Simulation summary

compound & symmetry & functional & bulk modulus [GPa] & experiment \\
\hline
HgVTeO$_{6}$ & C2/c & r2SCAN meta-GGA & 64 & - \\
Mg8In2Sb & C2/m & r2SCAN meta-GGA & 45 & - \\
Ac$_{2}$Cu$_{2}$O$_{5}$ & Pbam & r2SCAN+U & 137 & - \\
ScB$_{4}$ & P4/mbm & r2SCAN meta-GGA & 183 & - \\
Co$_{5}$Pt$_{6}$Cu & Cmmm & PET-OMat-S (machine-learned potential) & 175 & - \\
WFeIr$_{6}$ & P4/mmm & MACE-MPA-0 (machine-learned potential) & 346 & - \\
CrRhO4 & Cmmm & r2SCAN+U & 244 & - \\
Zr$_{3}$AlC & Cmcm & r2SCAN meta-GGA & 134 & - \\
Zr$_{3}$Ir$_{2}$RhAl$_{3}$ & P$\bar{6}$2m & PET-MAD-S 1.6 (machine-learned potential) & 150 & - \\
KAlS$_{2}$ & C2/c & SevenNet-l3i5 (machine-learned potential) & 16 & - \\
SrMg$_{2}$O$_{3}$ & Immm & r2SCAN+rVV10 & 126 & - \\
Mn$_{5}$FeCo$_{6}$ & Cmmm & r2SCAN meta-GGA & 208 & - \\
Cu$_{2}$TiSe$_{3}$ & P2$_{1}$/m & r2SCAN+rVV10 & 34 & - \\
Mg6Pd5As & Immm & r2SCAN meta-GGA & 95 & - \\
Y$_{6}$Mg$_{3}$O$_{2}$N$_{2}$Se$_{6}$F$_{2}$ & P$\bar{1}$ & r2SCAN+rVV10 & 92 & - \\
Co$_{2}$CuGe$_{2}$ & Pmma & r2SCAN meta-GGA & 175 & - \\
HoNi4P2 & P42/mnm & r2SCAN meta-GGA & 186 & - \\
HfTa2Ru & Immm & r2SCAN meta-GGA & 204 & - \\
cadmium tetraphosphide (CdP$_{4}$) & P2$_{1}$/c & r2SCAN meta-GGA & 64 & - \\
BaRhN & P4$_{2}$/mmc & r2SCAN meta-GGA & 99 & - \\
Ba2Mg3Au2 & C2/m & r2SCAN meta-GGA & 34 & - \\
molybdenum diphosphide (MoP$_{2}$) & Cmc2$_{1}$ & r2SCAN meta-GGA & 182 & bulk modulus 238 GPa (equation-of-state fit to compression data) \\
HgMgSeTe & Pmn2$_{1}$ & DFT (PBEsol) & 43 & - \\
ZnV$_{7}$O$_{17}$ & P$\bar{1}$ & r2SCAN+U & 48 & - \\
MgZr$_{3}$Ir$_{2}$NiZn$_{2}$ & Amm2 & DFT (PBEsol) & 145 & - \\
Mg(BF$_{4}$)F & C2/c & r2SCAN meta-GGA & 34 & - \\
Hf3TaN3 & R3m & SevenNet-0 (machine-learned potential) & 201 & - \\
Zr$_{4}$NbC$_{5}$ & I4/mmm & r2SCAN meta-GGA & 245 & - \\
Tl$_{3}$Ir$_{5}$Te$_{10}$ & C2/m & r2SCAN meta-GGA & 40 & - \\
Li$_{2}$SrNb$_{2}$O$_{7}$ & Cmcm & r2SCAN meta-GGA & 120 & - \\
CaZn$_{2}$ & Imma & revPBE+D3 & 52 & - \\
SrCeCu2O4 & P2/m & r2SCAN+U & 100 & - \\